First-principles data

[PBEsol+DMFT] cubic Nb2WMo in No. 225: electronic heat capacity coefficient γ = 5.248 mJ/(mol K²)
[PBEsol+DMFT] orthorhombic RuWO5 in No. 51: electronic heat capacity coefficient γ = 6.461 mJ/(mol K²)
[PBEsol+DMFT] tetragonal Lu2NiGa in No. 123: electronic heat capacity coefficient γ = 6.180 mJ/(mol K²)
[PBEsol+DMFT] rhombohedral CoPdNi2 in No. 166: electronic heat capacity coefficient γ = 71.64 mJ/(mol K²)
[PBEsol+DMFT] hexagonal TaMoN2 (11-20) surface in No. 187, 4.3-Å-thick slab: electronic heat capacity coefficient γ = 6.248 mJ/(mol K²)
[PBEsol+DMFT] orthorhombic TaFeGe (010) surface in No. 62, 5.7-Å-thick slab: electronic heat capacity coefficient γ = 7.161 mJ/(mol K²)
[PBEsol+DMFT] AlB2-type CrB2 in P6/mmm: electronic heat capacity coefficient γ = 13.155 mJ/(mol K²) [experiment: Sommerfeld coefficient = 12.99 mJ/(mol K²) (at a low temperature, from the heat capacity, on a single crystal)]
[PBEsol+DMFT] orthorhombic Mn2C in No. 58, uniaxially strained by +0.8% along [010]: electronic heat capacity coefficient γ = 23.034 mJ/(mol K²)